First-principles data

Formula	Space group	Case	Theory	Mean atomic volume [Å³ per atom]	measured
Gd₃FeGaS₇	P6₃, #173	-	r2SCAN	20.9	volume 20.78 Å³/atom (293 K, diffraction)
NiRuP4	P2/m	-	r2SCAN	14.3	-
Hf₄Sn₂Bi₃Sb₃	Fmm2, #42	-	r2SCAN	25.0	-
Zr₅IrSb₃	P6₃/mcm, #193	-	r2SCAN	21.4	-
Hg₂SnS	P2₁/m, #11	-	r²SCAN+rVV10	25.5	-
Li₂BeSiS₄	I4̄, #82	-	r2SCAN	17.8	-
MoB₃	R3̄m, #166	(0001) biaxial strain, ε = +0.8%	CHGNet 0.3.0 (machine-learned potential)	9.4	-
Fr₂VSe₂S	C2/m, #12	-	r²SCAN+rVV10	37.0	-